Calculated properties

Within PET-OMat-S (machine-learned potential), TiTaW₂ (space group P4/mmm) is found to have a bulk modulus of 205 GPa.
NaCaP (space group P4/nmm) was studied in GGA-PBEsol, where its Fröhlich coupling α of the electrons equals 0.78, its binding of the electrons' large polaron equals 27.3 meV, its electronic permittivity behind the polarons equals 8.25, its static permittivity behind the polarons equals 18.7 and its mean energy of the longitudinal polar phonons equals 34 meV.
CaF2 (space group Fm-3m) was studied in HSE (remark: without LO-TO splitting), where its highest zone-center phonon frequency equals 318 cm-1. In experiments on it, the highest zone-centre phonon is 323 cm⁻¹ (fluorite, single crystal, 300 K, Raman spectroscopy).
Ba₂BiMgO₆ (space group Fm3̄m) was studied in r²SCAN, where its density equals 6.90 g/cm³, its energy above competing phases equals 69 meV/atom, its cohesive energy equals 4.69 eV/atom and its states at Fermi level equals 0.55 per eV per atom.
KOH·2H2O (space group P4mm) was studied in GGA-PBEsol, where its net magnetic moment equals 0.00 μB/atom.
Within r²SCAN, Tl₃Fe₄F₁₃ (space group I4/mmm) is found to have a density of 6.67 g/cm³, a cohesive energy of 4.12 eV/atom and a states at Fermi level of 1.00 per eV per atom.
Ca₂Au₂In (space group C2/c) was studied in r²SCAN, where its density equals 8.00 g/cm³, its cohesive energy equals 3.44 eV/atom and its states at Fermi level equals 0.49 per eV per atom.
Within GGA-PBEsol, A15 V₃Si is found to have a lowest optical phonon at the zone centre (negative if imaginary) of 94.57 cm⁻¹.